At the r2SCAN level, InAg2BSe4 (I-4, tetragonal) shows a mean on site force constant (Ag) of 45 N/m, a mean on site force constant (In) of 133 N/m, a mean on site force constant (B) of 172 N/m and a mean on site force constant (Se) of 144 N/m.

At the r²SCAN + SOC level, Al6RuCo5 (Cmmm, orthorhombic) shows a magnetic anisotropy constant of 0.11 MJ/m³ and a magnetic anisotropy energy of 0.024 meV per magnetic atom.

According to r2SCAN, strontium lutetium oxide (Pnma, orthorhombic) has a magnetic moment of 0.00 μB per atom.

According to r²SCAN+rVV10 with HSE06 band edges, the F_Te defect in BeZn3Te4 (P-43m, cubic) has a zero phonon line (hole capture at charge 0) of 1.67 eV, a relaxation energy (hole capture at charge 0) of 1.16 eV, a mean phonon energy (hole capture at charge 0) of 14 meV, a lower bound on the Huang Rhys factor (hole capture at charge 0) of 80.8 and a classical barrier to nonradiative capture (hole capture at charge 0) of 0.06 eV.

According to PBEsol, cadmium gallium selenide (P-42m, tetragonal) (constrained to the MgGa2Se4 lattice) (remark: without LO-TO splitting) has a highest zone-center phonon of 266 cm⁻¹. In the lab, unstrained CdGa2Se4 (I-4) shows a highest zone-centre phonon of 257 cm⁻¹ (single crystal, room-temperature Raman).

According to r²SCAN + SOC, MoW3Se8 (P-6m2, hexagonal) (remark: The undoped crystal's own electrons and holes change the coefficient by 10 μV/K or more up to 10¹⁸ per cm³ at 900 K, and the second set's often at heavier doping and lower temperature too. Those values hang on the gap, and on giving electrons and holes the same relaxation time. r2SCAN usually makes a gap too narrow. HSE06 gives these bands a gap of 1.30 eV) has a undoped Seebeck coefficient (600 K) of -90 μV/K.

According to rev-vdW-DF2, the P_S defect (3-fold site) in Sb2STe2 (Cm, monoclinic) (1 out of 6) has a lattice constant a of 7.194 Å, a lattice constant b of 4.164 Å, a lattice constant c of 19.65 Å, a mean distance from the doped site to its 3 nearest neighbours of 2.724 Å and a change in volume per atom of -1.038 %.

According to r2SCAN, La5Sn3I (P63/mcm) has a site moments (Sn) of -0.08 μB.

According to r2SCAN, the Mo_Ta^0 defect (next to 4 Se and 2 Te) in Mo2Ta2Se7Te (Pm, monoclinic) (supercell size: 24 atoms) has a density of states within about 0.4 eV of the Fermi level of 0.480 states/eV per atom.

According to r2SCAN, SrSeO4 (P21/c) has a rms displacement at 298 K (O, a) of 0.117 Å, a rms displacement at 298 K (O, b) of 0.125 Å and a rms displacement at 298 K (O, c) of 0.116 Å.

At the r²SCAN+rVV10 level, Zn2CdMg2Se5 (Imm2, orthorhombic) shows an elastic constant (C44) of 29.0 GPa, an elastic constant (C55) of 28.4 GPa and an elastic constant (C66) of 11.3 GPa.

According to r²SCAN+rVV10, AlIn2Sb3 (I-4m2, tetragonal) (temperature: 300 K) has a frequency below which heat is carried in 100 nm grains (50%) of 46 cm-1 and a frequency below which heat is carried in 100 nm grains (90%) of 110 cm-1.

At the r2SCAN level, Co2La2O3Se2 (I4/mmm, tetragonal) shows a mean Bader charge (La) of 2.06 e, a mean Bader charge (Co) of 1.06 e, a mean Bader charge (O) of -1.32 e and a mean Bader charge (Se) of -1.13 e.

According to PET-OMat-S (machine-learned potential), HgMg2S2Te (I-4m2, tetragonal) has an elastic constant C44 of 19.65 GPa, a Poisson's ratio (Hill average) of 0.349, a longitudinal speed of sound in a polycrystal of 3.875 km/s, a transverse speed of sound in a polycrystal of 1.866 km/s and an elastic Debye temperature of 206.2 K.

According to HSE06, RhCrCs2S4 (C2/c, monoclinic) has a calculated least direct gap of 0.97 eV.

At the rVV10 level, MnTe2 (P-3m1) (on the lattice of VTe2) shows a lowest optical phonon at the zone centre (negative if imaginary) of 94.70 cm⁻¹.

According to r2SCAN, CuTb3GeSe7 (P6_3, hexagonal) has an electrons per atom (filled shells, Se 4p) of 4.6 and a band centre from the valence band top (filled shells, Se 4p) of -2.61 eV.

At the r²SCAN+U level, sodium nickel carbonophosphate (P2_1/m, monoclinic) (temperature: 300 K) shows a cubic forces at classical thermal displacements percent of harmonic of 15.

According to PBEsol, NiNdSi3 (I4mm, tetragonal) has a density of states within about 0.2 eV of the Fermi level of 1.279 states/eV per atom, a spin polarisation near the Fermi level of 78.80 % and a largest spin moment on one atom of 3.164 μB.

According to r2SCAN, ZnPd5Ta (P4/mmm, tetragonal) has a field gradient Vzz (Ta) of -6.76 ×10²¹ V/m², a field gradient's asymmetry (Ta) of 0.00, a quadrupole coupling size (Ta) of 518 MHz, a highest NQR line (Ta) of 111 MHz, a field gradient Vzz (Zn) of -1.46 ×10²¹ V/m² and a field gradient's asymmetry (Zn) of 0.00.

According to r²SCAN, harmonic, strontium indate (P2_1/c, monoclinic) (element: O) has a lowest optical phonon at Γ (negative if imaginary) by r2SCAN of 49 cm⁻¹, a highest phonon at Γ without the LO shift by r2SCAN of 649 cm⁻¹, a lowest phonon among the waves that double the cell (negative if imaginary) by r2SCAN of 29 cm⁻¹, a most imaginary phonon (negative, or 0 if there is none) by r2SCAN of 0 cm⁻¹, a top of the phonon spectrum by r2SCAN of 662 cm⁻¹ and a mean phonon frequency by r2SCAN of 291 cm⁻¹.

According to r2SCAN, Ru2TlO8 (C2/m, monoclinic) has a calculated band gap of 0.00 eV.

At the r²SCAN+rVV10 level, SnPdTe4 (P2/m, monoclinic) shows a permittivity at 633 nm (ε1) of -20 and a permittivity at 633 nm (ε2) of 22.

At the r2SCAN level, AgFrF5 (Immm, orthorhombic) shows an electron density of states mass of 2.3 m_e, an effective density of conduction states at 300 K of 8.8e+19 per cm³, a distance to the next conduction band of its spin of 1.17 eV, a hole mass of 0.13 m_e, a hole density of states mass of 2.3 m_e and an effective density of valence states at 300 K of 8.6e+19 per cm³.

At the r²SCAN+rVV10 level, NpMgNaCl6 (P-31c, trigonal) shows an electron density of states mass of 26 m_e, an effective density of conduction states at 300 K of 3.4e+21 per cm³, a distance to the next conduction band of its spin of 0.00 eV, a distance to the conduction bottom of the other spin of 0.84 eV, a hole density of states mass of 23 m_e and an effective density of valence states at 300 K of 2.9e+21 per cm³.

At the r2SCAN level, TaRh3Ga2 (P4/mmm) shows a colour CIELAB (L*) of 80, a colour CIELAB (a*) of -2, a colour CIELAB (b*) of 7 and a colour CIELAB (C*) of 8.

At the r2SCAN level, GaCuMgLi (F-43m, cubic) shows a volume of 15.3 Å³ per atom.

At the r2SCAN level, Y3CuAu3 (Imm2) shows a reflectance (450 nm) of 43 %, a reflectance (550 nm) of 67 %, a reflectance (633 nm) of 66 % and a reflectance (650 nm) of 66 %.

At the HSE06 level, NiPtCo4 (P6/mmm, hexagonal) (remark: doubtful: the run may have ended in a false, metastable or unconverged electronic or spin state) shows a lowest optical phonon at the zone centre (negative if imaginary) of -471.0 cm⁻¹.

At the r²SCAN+rVV10 level, Bi2NiS4 (R-3m) shows a formation energy of -0.37 eV per atom.

At the HSE06 level, NpAg2Rb2S4 (C2/m, monoclinic) shows a calculated least direct gap of 1.97 eV.

According to r²SCAN+rVV10, C15H11CuN11 (P-1, triclinic) has an energy above hull of 294 meV/atom, a cohesive energy of 5.09 eV/atom and a density of 1.74 g/cm³.